First-principles data

| Formula | Space group | Case | Functional | Result | experimental value |
|---|---|---|---|---|---|
| Mg2HgSSe2 | No. 119 | same cell size and shape as Cd2HgSSe2 | DFT-PBEsol | mean distance to the nearest neighbour 2.582 Å; mean distance from the Mg site to its 4 nearest neighbours 2.569 Å | - |
| barite (barium sulphate) | - | - | DD-r2SCANH with spin-orbit coupling | calculated band gap 10.35 eV | - |
| LaAu3I6 | No. 148 | - | r2SCAN+rVV10 | density 6.37 g/cm³; energy above competing phases 100 meV/atom; cohesive energy 3.07 eV/atom | - |
| villiaumite (sodium fluoride) | - | 4.5 GPa | DFT (LDA) | volume 10.5 Å³ per atom | NaF (Fm-3m) at ambient pressure: volume 12.49 Å³/atom (341 K, diffraction) |
| ordered Ge0.75Si0.25 | No. 156 | -4.5% equibiaxial strain in (0001) | DFT-r2SCAN | volume 20.4 Å³ per atom | - |
| ordered Mg0.5Zn0.5Se | No. 156 | - | PET-OMAD-S (machine-learned potential) | elastic constant C44 14.33 GPa; Poisson's ratio (Hill average) 0.350; longitudinal speed of sound in a polycrystal 4.256 km/s; transverse speed of sound in a polycrystal 2.043 km/s; elastic Debye temperature 236.3 K | - |
| LuRh3O6 | No. 12 | temperature: 300 | Boltzmann equation in PET-MAD, on a structure that the potential relaxed and DFT didn't | mean lattice thermal conductivity at 300 K by the Boltzmann equation in a learned potential 18.69 W/(m K); lattice thermal conductivity in its best direction at 300 K by the Boltzmann equation in a learned potential 27.98 W/(m K); lattice thermal conductivity in its worst direction at 300 K by the Boltzmann equation in a learned potential 6.88 W/(m K); ratio of the best direction's lattice thermal conductivity to the worst's at 300 K by the Boltzmann equation in a learned potential 4.06; mean lattice thermal conductivity with one isotope of each element at 300 K by the Boltzmann equation in a learned potential 18.70 W/(m K); mean width of the phonons, as a share of their frequency, at 300 K by the Boltzmann equation in a learned potential 0.9 % | - |
| L12 Pt3In | Pm-3m | -1.5% biaxial strain in the (001) plane, other dimensions held | DFT-PBEsol | phonon-limited resistivity at 300 K 17.3 μΩ cm | - |